Computed values

Au6Zn5Al (C2/m) by DFT (r2SCAN) → energy above the ground-state hull 20 meV per atom, cohesive energy of the solid 2.87 eV/atom, DOS(E_F) 0.21 per eV per atom, band-structure Sommerfeld coefficient γ_band 6.0 mJ/(mol K²), density 13.56 g cm⁻³, formation enthalpy with spin-orbit coupling -0.252 eV/atom
Ti3MgC (Pm-3m) by PET-OMAD-S (machine-learned potential) → frequency of the lowest Γ-point optical mode (negative values denote imaginary frequencies) 215.6 1/cm, average linear CTE at 300 K 7.200 ppm/K, Grüneisen constant γ at 300 K 1.294, constant-pressure heat capacity at 300 K 104.25 J/(mol K), entropy (298.15 K) 108.10 J/(mol K)
VRuPtAu (Pmmm) by PBEsol+DMFT → Sommerfeld parameter γ 20.656 mJ/(mol K²)
K5ZnO2Te (P4/mmm) by r2SCAN+rVV10 → energy above the ground-state hull 22 meV per atom, cohesive energy of the solid 2.85 eV/atom, DOS(E_F) 0.10 per eV per atom, band-structure Sommerfeld coefficient γ_band 1.98 mJ/(mol K²), density 2.67 g cm⁻³, formation enthalpy with spin-orbit coupling -1.237 eV/atom
MnMoPt₆ (P4/mmm, No. 123) by DFT (r2SCAN) → energy above the ground-state hull 14 meV per atom, cohesive energy of the solid 5.77 eV/atom, DOS(E_F) 0.54 per eV per atom, band-structure Sommerfeld coefficient γ_band 10.16 mJ/(mol K²), density 18.09 g cm⁻³, formation enthalpy with spin-orbit coupling -0.386 eV/atom
NiZn6 (Cmcm) by DFT (r2SCAN) → energy above the ground-state hull 48 meV per atom, cohesive energy of the solid 2.03 eV/atom, DOS(E_F) 0.26 per eV per atom, band-structure Sommerfeld coefficient γ_band 4.27 mJ/(mol K²), density 7.72 g cm⁻³
Cu₃Ga₂Pd₄ (P3̄m1, No. 164) by DFT (r2SCAN) → energy above the ground-state hull 25 meV per atom, cohesive energy of the solid 4.17 eV/atom, DOS(E_F) 0.19 per eV per atom, band-structure Sommerfeld coefficient γ_band 4.14 mJ/(mol K²), density 10.34 g cm⁻³
LaRhZn₂ (Cmcm, No. 63) by DFT (r2SCAN) → energy above the ground-state hull 29 meV per atom, cohesive energy of the solid 3.68 eV/atom, DOS(E_F) 0.47 per eV per atom, band-structure Sommerfeld coefficient γ_band 4.40 mJ/(mol K²), density 7.89 g cm⁻³
La4Pd2Ga5 (P2/m) by DFT (r2SCAN) → energy above the ground-state hull 177 meV per atom, cohesive energy of the solid 4.13 eV/atom, DOS(E_F) 0.67 per eV per atom, band-structure Sommerfeld coefficient γ_band 17.3 mJ/(mol K²), density 6.99 g cm⁻³
Al₉LaPd₂ (I4₁/amd, No. 141) by DFT (r2SCAN) → energy above the ground-state hull 41 meV per atom, cohesive energy of the solid 4.20 eV/atom, DOS(E_F) 0.37 per eV per atom, band-structure Sommerfeld coefficient γ_band 10.3 mJ/(mol K²), density 4.79 g cm⁻³
amorphous Sb23As17P9Se51 by r2SCAN+rVV10 (remark: a learned potential made the glass) → S_vib(300 K) 5.05 k_B per atom, vibrational zero-point energy 26.0 meV per atom
Zn3CoO4 (Pmn21) by r2SCAN+U → Cv (T = 50 K) 31.2 J/(mol K), Cv (T = 100 K) 72.0 J/(mol K), Cv (T = 200 K) 128.8 J/(mol K), Cv (T = 298 K) 159.2 J/(mol K), Cv (T = 600 K) 188.0 J/(mol K), Cv (T = 1000 K) 195.2 J/(mol K)
LaNbNiO₆Pb (P1̄, No. 2) by a learned potential, harmonic, at constant volume, without any electrons' part, on a structure that the potential relaxed and DFT didn't → harmonic heat capacity at 298 K by a learned potential 203 J/(mol K)
BaCoH₈Mg₂ (P3̄m1, No. 164) by DFT (r2SCAN) → energy above the ground-state hull 0.0 meV per atom, cohesive energy of the solid 2.81 eV/atom, DOS(E_F) 0.14 per eV per atom, band-structure Sommerfeld coefficient γ_band 4.0 mJ/(mol K²), density 3.42 g cm⁻³
zircon-type O₄ScV by DFT (r2SCAN) → equilibrium volume at 300 K 11.83 A^3/atom, density at 300 K 3.74 g cm⁻³, static bulk modulus B_0 164 GPa, K(T = 0 K) 160 GPa, K(T = 300 K) 158 GPa, constant-pressure heat capacity at 300 K 110.4 J/(mol K); vs measured: volume = 11.72 Å³/atom (diffraction), density = 3600 kg/m³, bulk modulus = 178 GPa (zircon, 300 K, high-pressure powder XRD)
BaLa₂S₄ (I4̄2d, No. 122) by r2SCAN+rVV10 → Cv (T = 50 K) 51.8 J/(mol K), Cv (T = 100 K) 111.3 J/(mol K), Cv (T = 200 K) 153.3 J/(mol K), Cv (T = 298 K) 164.5 J/(mol K), Cv (T = 600 K) 172.2 J/(mol K), Cv (T = 1000 K) 173.6 J/(mol K)
PSb₂SeSr₆ (P2₁/c, No. 14) by r2SCAN+rVV10 → energy above the ground-state hull 98 meV per atom, cohesive energy of the solid 3.73 eV/atom, DOS(E_F) 0.21 per eV per atom, band-structure Sommerfeld coefficient γ_band 4.9 mJ/(mol K²), density 4.04 g cm⁻³, formation enthalpy with spin-orbit coupling -1.379 eV/atom
delafossite AgAlO₂ (R3̄m, No. 166) by PET-OMAD-S (machine-learned potential) → average linear CTE at 300 K 7.057 ppm/K, Grüneisen constant γ at 300 K 1.224, constant-pressure heat capacity at 300 K 74.68 J/(mol K), entropy (298.15 K) 73.64 J/(mol K)
CaP4O11 (P21/c) by DFT (r2SCAN) → S_vib at 50 K 26 J/(mol K), S_vib at 100 K 77 J/(mol K), S_vib at 200 K 178 J/(mol K), S_vib at 298 K 266 J/(mol K), S_vib at 600 K 470 J/(mol K), S_vib at 1000 K 653 J/(mol K)
CaNb₃O₈ (Cm, No. 8) by DFT (r2SCAN) → S_vib at 50 K 16 J/(mol K), S_vib at 100 K 56 J/(mol K), S_vib at 200 K 154 J/(mol K), S_vib at 298 K 238 J/(mol K), S_vib at 600 K 419 J/(mol K), S_vib at 1000 K 565 J/(mol K)
C₆Mn₂N₆Os (P3̄1m, No. 162) by DFT (r2SCAN) → S_vib at 50 K 22 J/(mol K), S_vib at 100 K 76 J/(mol K), S_vib at 200 K 189 J/(mol K), S_vib at 298 K 282 J/(mol K), S_vib at 600 K 484 J/(mol K), S_vib at 1000 K 651 J/(mol K)
costibite (CoSSb) by PBEsol+DMFT → Sommerfeld parameter γ 0.561 mJ/(mol K²)
CdAu2SnS4 (P2/c) by r2SCAN, harmonic → r2SCAN ratio of the top to the bottom of the first phonon gap (1 if gapless) 1.2, zero-point vibrational energy (ZPVE) from the r2SCAN meta-GGA 33.7 meV per atom, lattice vibrational entropy (r2SCAN, T = 298 K) 295.2 J/(mol K)
SeV₃ (Pm3̄n, No. 223), in the Nb₃Se lattice by PBEsol+DMFT → Sommerfeld parameter γ 15.692 mJ/(mol K²)
DyInNi (P6̄2m, No. 189), element: Ni by PBEsol, harmonic → ω_upper/ω_lower for the first phonon band gap (PBEsol, 1 if none) 1.18, zero-point vibrational energy calculated with PBEsol 22.1 meV per atom, phonon entropy at 298 K calculated with the PBEsol functional 122.7 J/(mol K), phonon band centre of the Ni sublattice (DFT-PBEsol) 142 1/cm, Ni-sublattice mean force constant with the PBEsol functional 74 N/m, PBEsol rms displacement of Ni along one axis at 0 K 0.0473 Å
Mg2Pt5GaB2 (P4/mbm) by DFT (r2SCAN) → energy above the ground-state hull 55 meV per atom, cohesive energy of the solid 5.30 eV/atom, DOS(E_F) 0.33 per eV per atom, band-structure Sommerfeld coefficient γ_band 7.7 mJ/(mol K²), density 13.54 g cm⁻³, formation enthalpy with spin-orbit coupling -0.564 eV/atom
SrLa2Au (P4mm) by DFT (r2SCAN) → energy above the ground-state hull 89 meV per atom, cohesive energy of the solid 3.65 eV/atom, DOS(E_F) 0.85 per eV per atom, band-structure Sommerfeld coefficient γ_band 8.04 mJ/(mol K²), density 6.60 g cm⁻³, formation enthalpy with spin-orbit coupling -0.391 eV/atom
Cr3Hf2Ta3C8 (P2/m), +1.5% uniaxial strain along [001] by PBEsol+DMFT → Sommerfeld parameter γ 75.02 mJ/(mol K²)
FeNO (I4/mmm, No. 139) by DFT (r2SCAN) → Cv (T = 50 K) 6.6 J/(mol K), Cv (T = 100 K) 24.0 J/(mol K), Cv (T = 200 K) 48.6 J/(mol K), Cv (T = 298 K) 58.8 J/(mol K), Cv (T = 600 K) 68.1 J/(mol K), Cv (T = 1000 K) 71.7 J/(mol K)
Na3PuTi2Te6 (C2/m) by r2SCAN+rVV10 → energy above the ground-state hull 18 meV per atom, cohesive energy of the solid 3.75 eV/atom, DOS(E_F) 0.05 per eV per atom, band-structure Sommerfeld coefficient γ_band 1.6 mJ/(mol K²), density 5.69 g cm⁻³, formation enthalpy with spin-orbit coupling -1.075 eV/atom
CsCl-type RuSi (Pm3̄m, No. 221), [111] axis strained uniaxially by -2.4% by PBEsol+DMFT → Sommerfeld parameter γ 0.524 mJ/(mol K²)
SrUO4 (Pbcm) by DFT (r2SCAN) → Cv (T = 50 K) 28.8 J/(mol K), Cv (T = 100 K) 64.2 J/(mol K), Cv (T = 200 K) 104.4 J/(mol K), Cv (T = 298 K) 123.0 J/(mol K), Cv (T = 600 K) 141.6 J/(mol K), Cv (T = 1000 K) 146.4 J/(mol K); vs measured: SrUO4 (α (rhombohedral), R-3m): heat capacity = 130.62 J/(mol K) (298.15 K, low-temperature calorimetry)